Computed values

Crystal & Space group & Method & Result & experiment \\
\hline
hexagonal ReB2 & P63/mmc & r²SCAN0 & rigidity modulus μ of the isotropic aggregate 311 GPa; polycrystalline Young's modulus E 733 GPa; effective isotropic Poisson ratio 0.179; elastic constant C$_{11}$ 720 GPa; elastic constant C$_{12}$ 187 GPa; elastic constant C$_{13}$ 126 GPa & shear modulus 276 GPa (polycrystal, 300 K, resonant ultrasound spectroscopy), Young's modulus 712 GPa (polycrystal, nanoindentation), Poisson's ratio 0.21 (hexagonal ReB2 type, 295 K, resonant ultrasound spectroscopy), C11 674 GPa (hexagonal ReB2 type, 295 K, resonant ultrasound spectroscopy), C12 192 GPa (hexagonal ReB2 type, 295 K, resonant ultrasound spectroscopy), C13 185 GPa (295 K, resonant ultrasound spectroscopy) \\
delafossite CoPdO$_{2}$ & R-3m, #166 & DFT (r2SCAN) & rigidity modulus μ of the isotropic aggregate 96.3 GPa; polycrystalline Young's modulus E 253 GPa; effective isotropic Poisson ratio 0.314; elastic constant C$_{11}$ 349 GPa; elastic constant C$_{12}$ 130 GPa; elastic constant C$_{13}$ 138 GPa & - \\
cubic perovskite BaZrO$_{3}$ & - & r²SCAN0 & rigidity modulus μ of the isotropic aggregate 107 GPa; polycrystalline Young's modulus E 267 GPa; effective isotropic Poisson ratio 0.244; elastic constant C$_{11}$ 338 GPa; elastic constant C$_{12}$ 91.4 GPa; elastic constant C$_{13}$ 91.4 GPa & shear modulus 103 GPa, Young's modulus 243 GPa, Poisson's ratio 0.31 \\
wurtzite InN & - & PBE+D3 & rigidity modulus μ of the isotropic aggregate 52.6 GPa; polycrystalline Young's modulus E 139 GPa; effective isotropic Poisson ratio 0.320; elastic constant C$_{11}$ 206 GPa; elastic constant C$_{12}$ 100 GPa; elastic constant C$_{13}$ 82.9 GPa & C12 104 GPa (wurtzite, 300 K); InN (P63mc): C11 225 GPa (film, grazing-incidence inelastic x-ray scattering), C13 108 GPa (film, grazing-incidence inelastic x-ray scattering) \\
γ-Ge$_{3}$N$_{4}$ & - & rev-vdW-DF2 & rigidity modulus μ of the isotropic aggregate 162 GPa; polycrystalline Young's modulus E 390 GPa; effective isotropic Poisson ratio 0.203; elastic constant C$_{11}$ 358 GPa; elastic constant C$_{12}$ 149 GPa; elastic constant C$_{13}$ 149 GPa & shear modulus 188 GPa (laser ultrasonics) \\
ZrSiS & P4/nmm, #129 & r²SCAN+D4 & rigidity modulus μ of the isotropic aggregate 97.1 GPa; polycrystalline Young's modulus E 235 GPa; effective isotropic Poisson ratio 0.213; elastic constant C$_{11}$ 278 GPa; elastic constant C$_{12}$ 74.0 GPa; elastic constant C$_{13}$ 81.3 GPa & - \\
β-Mg$_{2}$Si & - & RPBE & rigidity modulus μ of the isotropic aggregate 44.1 GPa; polycrystalline Young's modulus E 103 GPa; effective isotropic Poisson ratio 0.168; elastic constant C$_{11}$ 113 GPa; elastic constant C$_{12}$ 21.2 GPa; elastic constant C$_{13}$ 21.2 GPa & shear modulus 47.6 GPa (single crystal, isotropic average of measured single-crystal elastic constants), Young's modulus 120 GPa (antifluorite), Poisson's ratio 0.18, C11 121 GPa, C12 22 GPa \\
Ca4GdO(BO3)3 & Cm & DFT-LDA & rigidity modulus μ of the isotropic aggregate 42.2 GPa; polycrystalline Young's modulus E 113 GPa; effective isotropic Poisson ratio 0.337; elastic constant C$_{11}$ 181 GPa; elastic constant C$_{12}$ 76.7 GPa; elastic constant C$_{13}$ 94.3 GPa & - \\
Ti2AlC MAX phase & P63/mmc & optB86b-vdW & rigidity modulus μ of the isotropic aggregate 117 GPa; polycrystalline Young's modulus E 275 GPa; effective isotropic Poisson ratio 0.178; elastic constant C$_{11}$ 310 GPa; elastic constant C$_{12}$ 63.9 GPa; elastic constant C$_{13}$ 63.8 GPa & shear modulus 118 GPa, Young's modulus 277 GPa (MAX phase), Poisson's ratio 0.19 \\
CsCl-type FeAl & - & revPBE & rigidity modulus μ of the isotropic aggregate 96.1 GPa; polycrystalline Young's modulus E 234 GPa; effective isotropic Poisson ratio 0.221 & Young's modulus 263 GPa (ordered bcc) \\
RuO$_{2}$ & Pa-3, #205 & r²SCANh & rigidity modulus μ of the isotropic aggregate 160 GPa; polycrystalline Young's modulus E 408 GPa; effective isotropic Poisson ratio 0.272; elastic constant C$_{11}$ 468 GPa; elastic constant C$_{12}$ 213 GPa; elastic constant C$_{13}$ 213 GPa & - \\
δ′-LiAl3 & Pm-3m & r²SCANh & rigidity modulus μ of the isotropic aggregate 48.5 GPa; polycrystalline Young's modulus E 118 GPa; effective isotropic Poisson ratio 0.221; elastic constant C$_{11}$ 152 GPa; elastic constant C$_{12}$ 29.8 GPa; elastic constant C$_{13}$ 29.8 GPa & - \\
body-centered tetragonal In & - & vdW-DF2 & rigidity modulus μ of the isotropic aggregate 2.35 GPa; polycrystalline Young's modulus E 6.77 GPa; effective isotropic Poisson ratio 0.443; elastic constant C$_{11}$ 31.0 GPa; elastic constant C$_{12}$ 14.5 GPa; elastic constant C$_{13}$ 18.1 GPa & shear modulus 3.68 GPa (A6), Young's modulus 10.4 GPa (293 K), Poisson's ratio 0.4498 (293 K), C11 44.5 GPa (single crystal, 293 K), C12 39.4 GPa (tetragonal, single crystal, 300 K, adiabatic), C13 40.5 GPa (single crystal, 293 K) \\
cubic NaBrO3 & #198 & hybrid DFT (HSE06) & rigidity modulus μ of the isotropic aggregate 16.8 GPa; polycrystalline Young's modulus E 41.9 GPa; effective isotropic Poisson ratio 0.243; elastic constant C$_{11}$ 51.2 GPa; elastic constant C$_{12}$ 15.1 GPa; elastic constant C$_{13}$ 15.1 GPa & shear modulus 16.69 GPa (cubic, single crystal, 300 K, Hill average of single-crystal constants, adiabatic, ultrasonic pulse), Poisson's ratio 0.265 (cubic, single crystal, 298 K, Hill average of single-crystal constants, adiabatic, ultrasonic pulse), C11 54.5 GPa (cubic, single crystal, 298 K), C12 17 GPa (single crystal, 298 K, ultrasonic) \\
TmPO4 & I41/amd & r²SCAN0 & rigidity modulus μ of the isotropic aggregate 79.0 GPa; polycrystalline Young's modulus E 205 GPa; effective isotropic Poisson ratio 0.300; elastic constant C$_{11}$ 323 GPa; elastic constant C$_{12}$ 35.3 GPa; elastic constant C$_{13}$ 111 GPa & Young's modulus 162 GPa (polycrystal, 98% dense), Poisson's ratio 0.303 (polycrystal, 98% dense) \\
BaMn$_{2}$P$_{2}$ & I4/mmm, #139 & hybrid DFT (HSE06) & rigidity modulus μ of the isotropic aggregate 32.3 GPa; polycrystalline Young's modulus E 80.4 GPa; effective isotropic Poisson ratio 0.244; elastic constant C$_{11}$ 124 GPa; elastic constant C$_{12}$ 13.3 GPa; elastic constant C$_{13}$ 28.1 GPa & - \\
2H-SnS$_{2}$ & - & DFT (PBEsol) & rigidity modulus μ of the isotropic aggregate 17.3 GPa; polycrystalline Young's modulus E 42.0 GPa; effective isotropic Poisson ratio 0.211; elastic constant C$_{11}$ 122 GPa; elastic constant C$_{12}$ 30.6 GPa; elastic constant C$_{13}$ 5.9 GPa & - \\
famatinite-type Cu$_{3}$SbSe$_{4}$ & - & AM05 & rigidity modulus μ of the isotropic aggregate 22.4 GPa; polycrystalline Young's modulus E 60.4 GPa; effective isotropic Poisson ratio 0.347; elastic constant C$_{11}$ 86.1 GPa; elastic constant C$_{12}$ 56.6 GPa; elastic constant C$_{13}$ 56.1 GPa & shear modulus 19 GPa (298 K), Young's modulus 53 GPa (298 K), Poisson's ratio 0.3 (polycrystal, 96.6% dense, 295 K, from measured sound velocities) \\
zircon-type LuPO$_{4}$ & I4$_{1}$/amd, #141 & PBE0 & rigidity modulus μ of the isotropic aggregate 72.9 GPa; polycrystalline Young's modulus E 189 GPa; effective isotropic Poisson ratio 0.296; elastic constant C$_{11}$ 284 GPa; elastic constant C$_{12}$ 30.5 GPa; elastic constant C$_{13}$ 103 GPa & shear modulus 73.3 GPa (Hill average of elastic constants measured by Brillouin scattering), Young's modulus 192.1 GPa (Hill average of elastic constants measured by Brillouin scattering), Poisson's ratio 0.31 (Hill average of elastic constants measured by Brillouin scattering), C11 320 GPa (Brillouin scattering), C12 36 GPa (Brillouin scattering), C13 115 GPa (Brillouin scattering) \\
alpha-Mg3Bi2 & P-3m1 & DFT (r2SCAN) & rigidity modulus μ of the isotropic aggregate 17.1 GPa; polycrystalline Young's modulus E 44.9 GPa; effective isotropic Poisson ratio 0.317; elastic constant C$_{11}$ 70.4 GPa; elastic constant C$_{12}$ 34.9 GPa; elastic constant C$_{13}$ 19.8 GPa & shear modulus 13.4 GPa (resonant ultrasound spectroscopy), Young's modulus 36 GPa (by resonant ultrasound spectroscopy) \\
TiP-type MoC & - & B3LYP & rigidity modulus μ of the isotropic aggregate 110 GPa; polycrystalline Young's modulus E 298 GPa; effective isotropic Poisson ratio 0.355; elastic constant C$_{11}$ 550 GPa; elastic constant C$_{12}$ 158 GPa; elastic constant C$_{13}$ 296 GPa & MoC (hexagonal): Poisson's ratio 0.204 \\
LiF & Fm-3m & HSE06+D3 & rigidity modulus μ of the isotropic aggregate 62.9 GPa; polycrystalline Young's modulus E 151 GPa; effective isotropic Poisson ratio 0.199; elastic constant C$_{11}$ 153 GPa; elastic constant C$_{12}$ 48.8 GPa; elastic constant C$_{13}$ 48.8 GPa & shear modulus 48 GPa (cubic, 293 K, polycrystal average from single-crystal data), Young's modulus 91 GPa, Poisson's ratio 0.225, C11 119 GPa (NaCl type, single crystal), C12 43.3 GPa (rock-salt) \\
alpha-NbO$_{2}$ & I4$_{1}$/a, #88 & r²SCANh & rigidity modulus μ of the isotropic aggregate 97.7 GPa; polycrystalline Young's modulus E 259 GPa; effective isotropic Poisson ratio 0.324; elastic constant C$_{11}$ 427 GPa; elastic constant C$_{12}$ 114 GPa; elastic constant C$_{13}$ 179 GPa & shear modulus 97.19 GPa (tetragonal, 296 K, Hill average from single-crystal constants, ultrasonic pulse), Poisson's ratio 0.319 (tetragonal, 296 K, Hill average from single-crystal constants, ultrasonic pulse), C11 433 GPa (295 K, ultrasonic velocities), C12 93 GPa (295 K, ultrasonic velocities), C13 171 GPa (single crystal, 293 K) \\